r²SCANh gives Ag15P4S16Cl3 (I-43d, cubic) ((110) in-plane biaxial strain of -3%) (remark: doubtful: the k-points may have missed a band edge, or a crossing of bands) a theoretical VBM–CBM gap of 2.51 eV.
r²SCAN+D3(BJ) gives BaGa3Si (I4mm, tetragonal) a theoretical VBM–CBM gap of 0.00 eV.
PBEsol gives ordered Cs0.5Rb0.5Ag3Se2 (Cm, monoclinic) a theoretical VBM–CBM gap of 0.00 eV.
r2SCAN gives Ca2MnAsO6 (Cc) a theoretical VBM–CBM gap of 0.75 eV.
an optimally tuned hybrid with spin-orbit coupling predicts that ZnBeTe2 (I-42d, tetragonal) has a theoretical VBM–CBM gap of 2.90 eV.
HSE06 gives CaAgCrF6 (P-31c, trigonal) a theoretical VBM–CBM gap of 5.01 eV.
evGW@r²SCAN predicts that ordered SnSe0.5Te0.5 (Pmn2_1, orthorhombic) (uniaxially strained by +1.6% along [100]) has a theoretical VBM–CBM gap of 0.79 eV.
HSE06 predicts that BaCuN (P4_2/mmc, tetragonal) has a theoretical VBM–CBM gap of 0.00 eV.
HISS gives ordered Ga0.2In0.6Al0.2N (R3m, rhombohedral) (uniaxially strained by -2.25% along [11-20]) a theoretical VBM–CBM gap of 1.78 eV.
DD-r²SCANH with spin-orbit coupling predicts that Sr3GeO (Pnma, orthorhombic) has a theoretical VBM–CBM gap of 0.89 eV.
HSE06 gives CdAl4As4S (R3m, rhombohedral) ((0001) in-plane biaxial strain of +1.5%) a theoretical VBM–CBM gap of 2.35 eV.
HSE06 gives Rb2PbNp2Se6 (C2/m, monoclinic) a theoretical VBM–CBM gap of 1.85 eV.
GW (G₀W₀@r²SCAN) predicts that Mg4P6N12Te (I-43m, cubic) has a theoretical VBM–CBM gap of 7.01 eV.
PBEsol gives lithium orthovanadate (I-42m, tetragonal) a theoretical VBM–CBM gap of 4.06 eV. In experiments on Li3VO4 (Pmn21), the optical gap is 3.87 eV (single crystal, UV-visible transmission edge).
HSE06 gives ZnMn2O8 (P-3, trigonal) a theoretical VBM–CBM gap of 2.81 eV.
r²SCAN+D3(BJ) predicts that AsOF (P-1, triclinic) has a theoretical VBM–CBM gap of 4.04 eV.